formula, symmetry, system, functional, result
Co2Be, I4/mmm, -, r²SCAN, V/N 9 Å³/atom
rhombohedral Gd10Lu3Sc3O24, R-3, site: Gd1, "an estimate of Ce³⁺'s light (PBEsol ΔSCF and a learned potential's force constants, scaled to measurement)", predicted energy of the 5d–4f luminescence of Ce³⁺ 1.65 eV